First-principles data

With SevenNet-l3i5 (machine-learned potential), we obtain for FePt6Ni (P4/mmm) (ε_biax = -1% in the (001) plane) a volume of 14.5 Å^3/atom.
With BLYP, we obtain for rock-salt CoO a volume of 9.7 Å^3/atom. Experimentally, CoO (Fm-3m) has a volume of 9.65 Å³/atom (diffraction).
With DFT-PBEsol, we obtain for K2Li3I5 (C2/m) a volume of 33.3 Å^3/atom.
Calculations on Ta2CO (P3m1) with DFT-HSE06 yield a volume of 13.5 Å^3/atom.
With DFT-r2SCAN, we obtain for Ca3Mg2Zn2 (C2/m) a volume of 27.1 Å^3/atom.
With DFT-r2SCAN, we obtain for Na2CaGeCl6 (R3) a volume of 25.7 Å^3/atom.
With r2SCAN+rVV10, we obtain for C13H13NO3S (P-1) a volume of 9.4 Å^3/atom.
Calculations on HfTiSn4 (I422) with DFT-r2SCAN yield a volume of 24.6 Å^3/atom.
With SevenNet-0 (machine-learned potential), we obtain for HfRhP (Pnma) (ε_biax = +3% in the (001) plane) a volume of 15.6 Å^3/atom.
With DFT-PBEsol, we obtain for Cu2CdHfS2Se2 (Fmm2) a volume of 22.0 Å^3/atom.
With r2SCAN+U, we obtain for NaMn(SO4)2 (P-1) a volume of 12.2 Å^3/atom.
With DFT-r2SCAN, we obtain for Ag2Au2SeS (Pm) a volume of 24.0 Å^3/atom.
Calculations on Fe2Co3Ge (P-3m1) with SevenNet-l3i5 (machine-learned potential) yield a volume of 11.6 Å^3/atom.
Calculations on Co2FeAl (Fm-3m) (-0.75% uniaxial strain along [111]) with SevenNet-0 (machine-learned potential) yield a volume of 11.6 Å^3/atom.
With DFT-r2SCAN, we obtain for K2Cu2PdSe4 (C2/m) a volume of 22.6 Å^3/atom.
With HSEsol, we obtain for Co2FeSi (Fm-3m) (-2.4% uniaxial strain along [001]) a volume of 10.7 Å^3/atom.
With DFT-HSE06, we obtain for Ta2Nb4MoW5 (Cm) a volume of 16.6 Å^3/atom.
Calculations on HfTaSi (Ima2) with DFT-PBEsol yield a volume of 16.9 Å^3/atom.
With DFT-r2SCAN, we obtain for Y3AgIn3 (C2/m) a volume of 26.4 Å^3/atom.
Calculations on B2 IrAl (Pm-3m) with MS2 yield a volume of 13.3 Å^3/atom.
Calculations on a random mixed crystal of YMg1−xAux (x = 0.767) (Pm-3m) with DFT-r2SCAN yield a volume of 23.9 Å^3/atom.
Calculations on IrPdCuGa (F-43m) (at 2.5 GPa) with DFT-HSE06 yield a volume of 13.3 Å^3/atom.
Calculations on MnRhAl2 (P4/mmm) with DFT-r2SCAN yield a volume of 13.4 Å^3/atom.
With BLYP, we obtain for NaCl a volume of 23.9 Å^3/atom. Measurements on it find a volume of 22.19 Å³/atom (diffraction).